With r²SCAN+U, we obtain for a neutral vacant Ba site (VBa) in double perovskite Ba2MnWO6 (No. 225) (in the barium-rich limit) a change in net magnetic moment of 2 μB.
Calculations on Li4P4O8N4H4·4H2O (P-1) with r²SCAN yield a calculated energy gap of 5.25 eV.
Calculations on rhombohedral NaCu4Sb2 (No. 166) with r²SCAN yield a mean imaginary part of the interband dielectric function from 800 to 2500 nm of 6.7.
With r²SCAN+rVV10, we obtain for monoclinic Tl2SrPuCl8 (No. 10) a density-of-states mass of conduction electrons of 10 mₑ, a conduction band effective density of states Nc at 300 K of 8.3e+20 per cm³, a ΔE to next CB (same spin) of 0.00 eV, a hole effective mass of 1.1 mₑ, a hole DOS effective mass of 1.1 mₑ and a valence band effective density of states Nv at 300 K of 2.9e+19 per cm³.
With EAM (force field), we obtain for trigonal Pt2Ni (No. 164) an average volume per atom of 13.6 Å3/atom.
With r²SCAN+U shifted to the HSE06 gap, we obtain for rhombohedral KU2(PO4)3 (No. 167) a n(0) of 1.63, an electronic part of the relative permittivity (εel) of 2.64, a refractive index at 589 nm of 1.65, a birefringence Δn at long wavelengths of 0.019, a Δn(589 nm) of 0.020 and a V-number of 45.
With r²SCAN, we obtain for tetragonal Ba5Ga2Sb (No. 140) a net μ_spin (SOC) of 2.41 μB per formula unit.
With r²SCAN, we obtain for Zr2V3Fe (R-3m) a magnetic transition temperature from mean-field theory (MFT) of 498 K and a paramagnetic Curie temperature θp of -1040 K.
Calculations on WSi2 (101)/TlAsS2 (001) with r²SCAN+rVV10 yield a minimum interfacial distance of 2.13 Å and an interface dipole potential step ΔV of 1.14 eV.
Calculations on orthorhombic FePt (No. 70) with PBEsol+SOC yield a total magnetic moment per atom of 1.62 μ_B/atom. Experimentally, FePt (P4/mmm) has a saturation moment per atom of 1.7 μB (magnetization).
With derived from displacements and Berry phases for the dielectric response (r²SCAN), we obtain for Mg3MnS4 (P-43m) an average polar-mode frequency ⟨ω⟩ of 318 cm-1.
Calculations on tetragonal Sr2RhPd3Sn4 (No. 115) with r²SCAN yield an avg. Bader vol. (Sr) of 19.4 Å3, an avg. Bader vol. (Rh) of 23.4 Å3, an avg. Bader vol. (Pd) of 24.1 Å3 and an avg. Bader vol. (Sn) of 23.7 Å3.
Calculations on VO2 (Cc) with r²SCAN + spin-orbit coupling yield a spin magnetization μ₀M of 0.34 T.
Calculations on tetragonal Sr3Fe2O4Cl2 (No. 139) with r²SCAN+U yield a density-of-states mass of conduction electrons of 4.9 mₑ, a conduction band effective density of states Nc at 300 K of 2.7e+20 per cm³, a ΔE to next CB (same spin) of 0.02 eV, a hole effective mass of 1.5 mₑ, a hole DOS effective mass of 5.3 mₑ and a valence band effective density of states Nv at 300 K of 3.1e+20 per cm³.
Calculations on cubic ScFeRh2 (No. 225) with r²SCAN yield a bare plasma frequency ωpl of 3.99 eV, a Fermi velocity vF (rms) of 4.58 ×10⁵ m/s, a product of resistivity and mean free path of 17.2 ×10⁻¹⁶ Ω m² and a degree of transport spin polarisation of 41 %.
With r²SCAN, we obtain for orthorhombic SrAu2In5 (No. 71) an elastic stiffness constant C11 of 87.1 GPa, an elastic stiffness constant C12 of 40.3 GPa, an elastic stiffness constant C13 of 34.8 GPa, an elastic stiffness constant C22 of 116 GPa, an elastic stiffness constant C23 of 46.7 GPa and an elastic stiffness constant C33 of 94.8 GPa.
With r²SCAN+rVV10, we obtain for monoclinic TlCl4 (No. 12) a Tl-site Vzz of 1.64 ×10²¹ V/m² and a Tl quadrupolar asymmetry parameter ηQ of 0.50.
Calculations on tetragonal ScCo4Si2 (No. 136) with r²SCAN yield a nearest-neighbour Co–Si distance of 2.30 Å and a nearest-neighbour Sc–Si distance of 2.75 Å.
Calculations on TiTaWRh (P4mm) with r²SCAN yield a Ti 3d contribution to N(EF) in states per eV per Ti atom of 0.44, a Ta 5d contribution to N(EF) in states per eV per Ta atom of 0.41, a W 5d contribution to N(EF) in states per eV per W atom of 0.76 and a Rh 4d contribution to N(EF) in states per eV per Rh atom of 0.44.
Calculations on tetragonal PbSe (No. 136) (in the unit cell of HgSe) with r²SCAN yield an average distance from each atom to its closest neighbor of 2.634 Å and a mean bond length between the Pb site and its 4 nearest neighbours of 2.711 Å.
Calculations on cubic Al3Si (No. 221) with r²SCAN yield an unscreened free-carrier plasma energy ħω_p of 12.24 eV, a lowest plasmon energy of 17.07 eV, a localised surface plasmon Q factor (−ε1/ε2) for 633 nm light of 1.4, a solar absorptivity of the opaque material of 9 %, a visible light transmittance of a 10 nm film of 6 % and a mean imaginary part of the interband dielectric function from 800 to 2500 nm of 62.
With r²SCAN + spin-orbit coupling, we obtain for triclinic TeSe3O (No. 1) (remark: The undoped crystal's own electrons and holes change the coefficient by 10 μV/K or more up to 10¹⁸ per cm³ at 900 K, and the second set's often at heavier doping and lower temperature too. Those values hang on the gap, and on giving electrons and holes the same relaxation time. r2SCAN usually makes a gap too narrow. HSE06 gives these bands a gap of 1.97 eV) an intrinsic thermopower at 900 K with a scattering rate proportional to the density of states of -259 μV/K.
With r²SCAN, we obtain for the (100) surface of MgNiGe (Pnma) (ending in 2 Mg over Ni) an electron work function of 3.43 eV.
With r²SCAN+rVV10, we obtain for rhombohedral Tl2HfBr6 (No. 148) a calculated lowest direct bandgap including spin-orbit interaction of 3.30 eV.
With r²SCAN, we obtain for the (001) surface of Sr3MgRh3 (Cmcm) (ending in Sr over Rh) an electron work function of 2.54 eV.
With SevenNet-l3i5+D3(BJ) (machine-learned potential), we obtain for orthorhombic CaIn2O4 (No. 63) (biaxially strained by +1.5% in the (100) plane, cell otherwise fixed) a min. optical phonon freq. at Γ (imag. as negative) of 46.59 cm-1.
With GGA-PBEsol, we obtain for tetragonal CsCaAs (No. 129) a min. optical phonon freq. at Γ (imag. as negative) of 45.16 cm-1, a mean clamped-ion dielectric constant of 6.289 and an orientationally averaged refractive index in the long-wavelength limit of 2.508.
With r²SCAN+rVV10, we obtain for trigonal CuCdZnO3 (No. 164) a formation energy per atom of -1.10 eV atom⁻¹.
With r²SCAN, we obtain for orthorhombic CsBeAsO4 (No. 33) an effective electron mass in the b direction of 0.47 mₑ, an electron effective mass along the c axis of 0.49 mₑ and an electron effective mass along the a axis of 0.54 mₑ.
Calculations on monoclinic TbCl2F (No. 15) with r²SCAN (remark: without LO-TO splitting) yield a highest-frequency Γ mode without LO–TO splitting of 481 cm-1.
With HSE, we obtain for PrP (Fm-3m) an intrinsic carrier concentration ni at T = 300 K of 1.6e+20 per cm³, an intrinsic carrier concentration ni at T = 600 K of 1.7e+20 per cm³ and an intrinsic carrier concentration ni at T = 900 K of 2e+20 per cm³.
Calculations on tetragonal AlGe2Sb (No. 122) with CHGNet 0.3.0 (machine-learned potential) (remark: doubtful: it relaxed to a cell whose proportions differ from the given one's by over 8%) yield an average volume per atom of 26.5 Å3/atom.